Calculated properties

With r2SCAN+U, we obtain for brownmillerite AlCa2CoO5 a shear modulus of 64 GPa and a Young's modulus E of 167 GPa. With r²SCAN, we obtain for calcium nickel aluminum boride (CaNi3AlB) [P6/mmm, no. 191] a shear modulus of 65.9 GPa, a Young's modulus E of 170 GPa, a Poisson's ratio (μ) of 0.29, a D_calc of 5.43 g/cm3, a bulk modulus under hydrostatic loading of 135 GPa and a universal anisotropy factor AU of 0.47. Calculations on LaBiS [P4/nmm] with r2SCAN+rVV10 yield a shear modulus of 41.9 GPa, a Young's modulus E of 104 GPa, a Poisson's ratio (μ) of 0.25, a D_calc of 7.59 g/cm3, a bulk modulus under hydrostatic loading of 68.1 GPa and a universal anisotropy factor AU of 0.66. Calculations on NaAg4Ga2 intermetallic [P42/mnm, no. 136] with r²SCAN yield a shear modulus of 17 GPa and a Young's modulus E of 48 GPa. With r2SCAN+rVV10, we obtain for gallium niobium sulfide (Ga2Nb3S6) [R32, no. 155] a shear modulus of 29 GPa and a Young's modulus E of 69 GPa. Calculations on VCr8 intermetallic [I4/mmm, no. 139] with r²SCAN yield a shear modulus of 104 GPa, a Young's modulus E of 242 GPa, a Poisson's ratio (μ) of 0.16, a D_calc of 6.65 g/cm3, a bulk modulus under hydrostatic loading of 118 GPa and a universal anisotropy factor AU of 0.24. With r²SCAN, we obtain for potassium zinc oxide (K2ZnO2) [Ibam, no. 72] a shear modulus of 14.5 GPa, a Young's modulus E of 39.8 GPa, a Poisson's ratio (μ) of 0.37, a D_calc of 3.49 g/cm3, a bulk modulus under hydrostatic loading of 51.5 GPa and a universal anisotropy factor AU of 1.8. Experimentally, K2ZnO2 (Ibam) has a density of 3.36 g/cm³ (single crystal, directly measured, not X-ray). With r²SCAN, we obtain for nickel germanide (Ni5Ge3) [Cmmm, no. 65] a shear modulus of 53.2 GPa, a Young's modulus E of 145 GPa, a Poisson's ratio (μ) of 0.37, a D_calc of 9.04 g/cm3, a bulk modulus under hydrostatic loading of 180 GPa and a universal anisotropy factor AU of 0.31. With r²SCAN, we obtain for SrGeO3 [P212121] a shear modulus of 29.7 GPa, a Young's modulus E of 76.2 GPa, a Poisson's ratio (μ) of 0.29, a D_calc of 4.61 g/cm3, a bulk modulus under hydrostatic loading of 58.4 GPa and a universal anisotropy factor AU of 0.51. When SrGeO3 (Pm-3m) is measured, the bulk modulus is 194 GPa (powder X-ray diffraction in a diamond anvil cell). When SrGeO3 (triclinic, P-1) is measured, the density is 4.47 g/cm³ (direct density measurement). Calculations on CaYAgS3 [C2/m] with r²SCAN yield a shear modulus of 29.4 GPa, a Young's modulus E of 76.7 GPa, a Poisson's ratio (μ) of 0.31, a D_calc of 4.17 g/cm3, a bulk modulus under hydrostatic loading of 65.8 GPa and a universal anisotropy factor AU of 0.30. With r²SCAN, we obtain for double perovskite La2NiO6Os a shear modulus of 57 GPa and a Young's modulus E of 154 GPa. Calculations on antiperovskite CInLa3 with r²SCAN yield a shear modulus of 39.0 GPa, a Young's modulus E of 95.9 GPa, a Poisson's ratio (μ) of 0.23, a D_calc of 6.23 g/cm3, a bulk modulus under hydrostatic loading of 59.0 GPa and a universal anisotropy factor AU of 0.00. Calculations on O9Te4 [R-3, no. 148] with r2SCAN+rVV10 yield a shear modulus of 29.9 GPa, a Young's modulus E of 75.4 GPa, a Poisson's ratio (μ) of 0.26, a D_calc of 5.98 g/cm3, a bulk modulus under hydrostatic loading of 44.4 GPa and a universal anisotropy factor AU of 2.1. Experiment gives it a density of 5.9 g/cm³ (single crystal). With r²SCAN, we obtain for MgTaCoRu intermetallic [F-43m, no. 216] a shear modulus of 102 GPa, a Young's modulus E of 257 GPa, a Poisson's ratio (μ) of 0.26, a D_calc of 10.6 g/cm3, a bulk modulus under hydrostatic loading of 178 GPa and a universal anisotropy factor AU of 0.00. Calculations on FeCoPd2 intermetallic [P4/mmm, no. 123] with r²SCAN yield a shear modulus of 69.3 GPa, a Young's modulus E of 184 GPa, a Poisson's ratio (μ) of 0.33, a D_calc of 10.1 g/cm3, a bulk modulus under hydrostatic loading of 180 GPa and a universal anisotropy factor AU of 2.9. Calculations on cobalt phosphide (CoP2) [P21/c, no. 14] with r²SCAN yield a shear modulus of 138 GPa, a Young's modulus E of 328 GPa, a Poisson's ratio (μ) of 0.19, a D_calc of 5.18 g/cm3, a bulk modulus under hydrostatic loading of 174 GPa and a universal anisotropy factor AU of 0.69. Experiment gives CoP2 (P21/c) a density of 5.08 g/cm³ (monoclinic, 300 K). Calculations on Sb3AsTe6 [Cm] with r2SCAN+D4 yield a shear modulus of 18 GPa and a Young's modulus E of 45 GPa. With r²SCAN, we obtain for cesium potassium iron telluride (CsK2Fe8Te8) [Immm, no. 71] a shear modulus of 12 GPa and a Young's modulus E of 31 GPa. Calculations on barium tin nitride (Ba6Sn2N) [P21/c, no. 14] with r²SCAN yield a shear modulus of 14.8 GPa, a Young's modulus E of 35.3 GPa, a Poisson's ratio (μ) of 0.19, a D_calc of 5.02 g/cm3, a bulk modulus under hydrostatic loading of 18.9 GPa and a universal anisotropy factor AU of 0.11. With r²SCAN, we obtain for titanium niobium germanide (Ti3Nb2Ge3) [P63/mcm, no. 193] a shear modulus of 67 GPa and a Young's modulus E of 176 GPa. With r2SCAN+U, we obtain for barium iron oxide (Ba3Fe2O6) [I4/mmm, no. 139] a shear modulus of 49 GPa and a Young's modulus E of 127 GPa. Calculations on C10H10O2 [P-1] with r2SCAN+rVV10 yield a shear modulus of 7.3 GPa, a Young's modulus E of 18.8 GPa, a Poisson's ratio (μ) of 0.30, a D_calc of 1.37 g/cm3, a bulk modulus under hydrostatic loading of 13.2 GPa and a universal anisotropy factor AU of 3.4. Calculations on LuVSi [P-62m] with r²SCAN yield a shear modulus of 59 GPa and a Young's modulus E of 148 GPa. With r2SCAN+rVV10, we obtain for Ni4AgZn4Al [P4/m] a shear modulus of 44 GPa and a Young's modulus E of 122 GPa. With r²SCAN, we obtain for manganese iron oxide (Mn2Fe3O2) [I4/mmm, no. 139] a shear modulus of 71 GPa and a Young's modulus E of 179 GPa. Calculations on praseodymium ruthenium germanide (Pr2Ru3Ge5) [P4/mnc, no. 128] with PBEsol yield a shear modulus of 74 GPa and a Young's modulus E of 190 GPa. Calculations on cesium potassium iron oxide (Cs2K4Fe2O5) [C2/m, no. 12] with r2SCAN+U yield a shear modulus of 13.4 GPa, a Young's modulus E of 35.9 GPa, a Poisson's ratio (μ) of 0.34, a D_calc of 3.70 g/cm3, a bulk modulus under hydrostatic loading of 36.4 GPa and a universal anisotropy factor AU of 2.5. With r2SCAN+rVV10, we obtain for Mg4Be16Se17S3 [P-4m2] a shear modulus of 43 GPa and a Young's modulus E of 109 GPa. With r²SCAN, we obtain for BaPt2Cu3 intermetallic [P6/mmm, no. 191] a shear modulus of 42.3 GPa, a Young's modulus E of 113 GPa, a Poisson's ratio (μ) of 0.33, a D_calc of 11.1 g/cm3, a bulk modulus under hydrostatic loading of 108 GPa and a universal anisotropy factor AU of 0.47. Calculations on Zr5PtZn4 intermetallic [P4/mmm, no. 123] with r²SCAN yield a shear modulus of 36.3 GPa, a Young's modulus E of 99.1 GPa, a Poisson's ratio (μ) of 0.37, a D_calc of 8.23 g/cm3, a bulk modulus under hydrostatic loading of 124 GPa and a universal anisotropy factor AU of 1.9. With r²SCAN, we obtain for Br2Cl9Cs4ISb2 [I-4m2, no. 119] a shear modulus of 6 GPa and a Young's modulus E of 15 GPa. With r2SCAN+rVV10, we obtain for C12H15NO4 [P-1, no. 2] a shear modulus of 5.1 GPa, a Young's modulus E of 13.3 GPa, a Poisson's ratio (μ) of 0.30, a D_calc of 1.46 g/cm3, a bulk modulus under hydrostatic loading of 10.7 GPa and a universal anisotropy factor AU of 3.8.